Q: What does PBEsol+DMFT give for Ir2Co3PtAl2 in Pmmm (-1% biaxial strain in the (001) plane)?
A: The electronic heat capacity coefficient γ is 53.264 mJ/(mol K²).

Q: What does DFT-r2SCAN give for Sr$_{6}$YRh(BO$_{3}$)$_{6}$ in R$\bar{3}$, rhombohedral?
A: The vibrational entropy (50 K) is 38 J/(mol K), the vibrational entropy (100 K) is 157 J/(mol K), the vibrational entropy (200 K) is 394 J/(mol K), the vibrational entropy (298 K) is 589 J/(mol K), the vibrational entropy (600 K) is 1024 J/(mol K) and the vibrational entropy (1000 K) is 1392 J/(mol K).

Task: estimate the DFT-r2SCAN result for MgZr$_{4}$N$_{5}$ in I4/m, tetragonal.
Answer: isochoric heat capacity (50 K) 16 J/(mol K), isochoric heat capacity (100 K) 68 J/(mol K), isochoric heat capacity (200 K) 150 J/(mol K), isochoric heat capacity (298 K) 193 J/(mol K), isochoric heat capacity (600 K) 233 J/(mol K) and isochoric heat capacity (1000 K) 243 J/(mol K)

Task: estimate the PBEsol+DMFT result for KNi2S2 in I4/mmm.
Answer: electronic heat capacity coefficient γ 21.745 mJ/(mol K²)
Experimentally, it has a Sommerfeld coefficient of 68 mJ/(mol K²) (from 1.8 to 20 K, from the heat capacity, on a polycrystal).

Q: What does DFT-r2SCAN give for VCrC in Fdd2, orthorhombic?
A: The energy above hull is 132 meV/atom, the cohesive energy is 5.53 eV/atom, the states at Fermi level is 0.58 per eV per atom, the unenhanced Sommerfeld coefficient is 4.08 mJ/(mol K²) and the density is 6.12 g/cm³.

Q: What does DFT-r2SCAN give for Ba$_{2}$Au$_{5}$Zn$_{5}$ in Amm2, orthorhombic?
A: The energy above hull is 0.0 meV/atom, the cohesive energy is 2.92 eV/atom, the states at Fermi level is 0.41 per eV per atom, the unenhanced Sommerfeld coefficient is 11.5 mJ/(mol K²), the density is 10.39 g/cm³ and the formation energy with spin-orbit coupling is -0.543 eV/atom.

Task: estimate the DFT-r2SCAN result for Ca$_{4}$Mg$_{3}$Ga in P4/mmm, tetragonal.
Answer: energy above hull 52 meV/atom, cohesive energy 2.22 eV/atom, states at Fermi level 0.64 per eV per atom, unenhanced Sommerfeld coefficient 12.08 mJ/(mol K²) and density 2.15 g/cm³

Q: What does DFT-r2SCAN give for Hf$_{3}$Ru$_{2}$Pt in P4/mmm, tetragonal?
A: The energy above hull is 103 meV/atom, the cohesive energy is 7.11 eV/atom, the states at Fermi level is 0.58 per eV per atom, the unenhanced Sommerfeld coefficient is 8.16 mJ/(mol K²), the density is 14.91 g/cm³ and the formation energy with spin-orbit coupling is -0.883 eV/atom.

Q: What does DFT-r2SCAN give for MnFe$_{3}$ in P6$_{3}$/mmc, hexagonal?
A: The energy above hull is 164 meV/atom, the cohesive energy is 4.14 eV/atom, the states at Fermi level is 0.86 per eV per atom, the unenhanced Sommerfeld coefficient is 8.08 mJ/(mol K²) and the density is 7.65 g/cm³.

Q: What does DFT-r2SCAN give for Sr$_{4}$AlSn$_{3}$ in Pmm2, orthorhombic?
A: The energy above hull is 28 meV/atom, the cohesive energy is 3.25 eV/atom, the states at Fermi level is 0.27 per eV per atom, the unenhanced Sommerfeld coefficient is 5.20 mJ/(mol K²), the density is 4.41 g/cm³ and the formation energy with spin-orbit coupling is -0.683 eV/atom.

Q: What does PET-OMAD-S (machine-learned potential) give for tetragonal rutile stannic oxide (SnO2)?
A: The lowest optical phonon at the zone centre (negative if imaginary) is 49.04 cm⁻¹, the mean linear thermal expansion coefficient at 300 K is 3.755 10⁻⁶/K, the thermal expansion coefficient across the c axis at 300 K is 4.306 10⁻⁶/K, the thermal expansion coefficient along the c axis at 300 K is 2.652 10⁻⁶/K, the mean Grüneisen parameter at 300 K is 0.780 and the heat capacity at constant pressure at 300 K is 56.85 J/(mol K).
Experimentally, SnO2 (P42/mnm) has a linear thermal expansion coefficient of 3.37 10⁻⁶/K (tetragonal, 298 to 773 K), a linear thermal expansion coefficient of 4 10⁻⁶/K (rutile, in the basal plane), a linear thermal expansion coefficient of 3.7 10⁻⁶/K (rutile, along c), a Grüneisen parameter of 0.88 and a heat capacity of 52.59 J/(mol K) (298.15 K, evaluated compilation).

Task: estimate the PBEsol+DMFT result for CdNi$_{2}$ in Pnma, orthorhombic.
Answer: electronic heat capacity coefficient γ 12.525 mJ/(mol K²)

Task: estimate the PBEsol+DMFT result for CoCuAl in I4mm, tetragonal (+1.5% [100] uniaxial strain).
Answer: electronic heat capacity coefficient γ 4.002 mJ/(mol K²)

Task: estimate the DFT-r2SCAN result for Ba2IrO6 in P63mc.
Answer: energy above hull 73 meV/atom, cohesive energy 4.90 eV/atom, states at Fermi level 0.38 per eV per atom, unenhanced Sommerfeld coefficient 7.92 mJ/(mol K²), density 7.08 g/cm³ and formation energy with spin-orbit coupling -1.776 eV/atom

Q: What does r²SCAN+rVV10 give for NaAB (NaBNH5) in Pbca, orthorhombic?
A: The isochoric heat capacity (50 K) is 18.4 J/(mol K), the isochoric heat capacity (100 K) is 41.6 J/(mol K), the isochoric heat capacity (200 K) is 67.2 J/(mol K), the isochoric heat capacity (298 K) is 85.6 J/(mol K), the isochoric heat capacity (600 K) is 126.4 J/(mol K) and the isochoric heat capacity (1000 K) is 156.0 J/(mol K).

Task: estimate the PBEsol+DMFT result for HfZr$_{2}$TiN$_{4}$ in Pmmm, orthorhombic.
Answer: electronic heat capacity coefficient γ 7.424 mJ/(mol K²)

Task: estimate the PBEsol+DMFT result for BaNbAs$_{2}$ in R$\bar{3}$m, rhombohedral.
Answer: electronic heat capacity coefficient γ 10.492 mJ/(mol K²)

Task: estimate the DFT-r2SCAN result for V$_{2}$Co in P4$_{2}$/mnm, tetragonal.
Answer: energy above hull 27 meV/atom, cohesive energy 4.82 eV/atom, states at Fermi level 0.95 per eV per atom, unenhanced Sommerfeld coefficient 6.72 mJ/(mol K²) and density 7.38 g/cm³

Q: What does PBEsol+DMFT give for HfZr2CoNi2Al3 in Amm2?
A: The electronic heat capacity coefficient γ is 16.326 mJ/(mol K²).

Task: estimate the DFT-r2SCAN result for americium(IV) oxide (AmO2) in Fm$\bar{3}$m, cubic.
Answer: energy above hull 0.0 meV/atom, cohesive energy 5.75 eV/atom, states at Fermi level 0.70 per eV per atom, unenhanced Sommerfeld coefficient 4.92 mJ/(mol K²), density 11.72 g/cm³ and formation energy with spin-orbit coupling -3.211 eV/atom
Experimentally, it has a density of 11.68 g/cm³ (cubic, 298 K) and a formation enthalpy of -932.3 kJ/mol (298 K, solution calorimetry).

Q: What does r²SCAN+rVV10 give for Hg2BeTe3 in Cmc21?
A: The isochoric heat capacity (50 K) is 74.4 J/(mol K), the isochoric heat capacity (100 K) is 108.0 J/(mol K), the isochoric heat capacity (200 K) is 131.4 J/(mol K), the isochoric heat capacity (298 K) is 139.8 J/(mol K), the isochoric heat capacity (600 K) is 147.0 J/(mol K) and the isochoric heat capacity (1000 K) is 148.8 J/(mol K).

Q: What does DFT-r2SCAN give for NiPd$_{3}$Se$_{6}$ in R3, rhombohedral?
A: The energy above hull is 60 meV/atom, the cohesive energy is 3.50 eV/atom, the states at Fermi level is 0.45 per eV per atom, the unenhanced Sommerfeld coefficient is 10.6 mJ/(mol K²) and the density is 7.19 g/cm³.

Task: estimate the r²SCAN, quasi-harmonic to first order, at constant pressure, with the electrons' part, if any result for cubic perovskite SrCrO3 in Pm-3m.
Answer: heat capacity at constant pressure at 300 K by r2SCAN 105.0 J/(mol K)

Q: What does DFT-r2SCAN give for barium platinate (BaPtO3) in Cmcm, orthorhombic?
A: The lowest optical phonon at the zone centre (negative if imaginary) is 81.04 cm⁻¹, the mean linear thermal expansion coefficient at 300 K is 6.951 10⁻⁶/K, the mean Grüneisen parameter at 300 K is 1.329, the heat capacity at constant pressure at 300 K is 100.45 J/(mol K) and the entropy at 298.15 K is 111.05 J/(mol K).